* Fe3Co3Pt2 (Fmmm): PBEsol cell volume per atom 12 Å^3/atom
* Fe2 Rh5 Si1 (P4/mmm): r2SCAN cell volume per atom 13 Å^3/atom
* tetragonal barium peroxide: r2SCAN cell volume per atom 17 Å^3/atom [experimental value: volume = 16.33 Å³/atom (diffraction)]
* Ca1 Co5 Zn7 (Imm2): r2SCAN cell volume per atom 14 Å^3/atom
* Hf1 K2 O6 W1 (Fm-3m): LDA cell volume per atom 12 Å^3/atom
* Pd6 Si1 (P4/mmm), P = 6 GPa: PET-OMat-S (machine-learned potential) cell volume per atom 15 Å^3/atom
* alpha-titanium (P63/mmc), -1% [11-20] uniaxial strain: HSE06 cell volume per atom 17 Å^3/atom [experimental value: unstrained Ti (P63/mmc): volume = 17.66 Å³/atom (diffraction)]
* CsRbZn2Sb2 (P-3m1): r2SCAN+rVV10 cell volume per atom 34 Å^3/atom
* Pd2 Y5 Zn1 (I4/mcm): r2SCAN cell volume per atom 25 Å^3/atom
* Hf2 Rh3 Y1 (P4/mmm): LDA cell volume per atom 17 Å^3/atom
* C8H8ClNO6 (P-1): r2SCAN+rVV10 cell volume per atom 10 Å^3/atom [experimental value: volume = 10.37 Å³/atom (223 K, diffraction)]
* Al1 Mg2 Na1 S3 Se1 (Cm), (010) in-plane biaxial strain of -2%: PET-OMat-S (machine-learned potential) cell volume per atom 24 Å^3/atom
* V3Fe2 (P4/mmm): PET-OMat-S (machine-learned potential) cell volume per atom 12 Å^3/atom
* B2 PdCu (Pm-3m): PBEsol cell volume per atom 13 Å^3/atom [experimental value: volume = 13.34 Å³/atom (diffraction)]
* rhombohedral vanadium(III) oxide: vdW-DF-cx cell volume per atom 9 Å^3/atom [experimental value: volume = 9.88 Å³/atom (diffraction)]
* Cd1 Ge1 K2 S1 Se3 (Cmm2): PET-OMat-S (machine-learned potential) cell volume per atom 28 Å^3/atom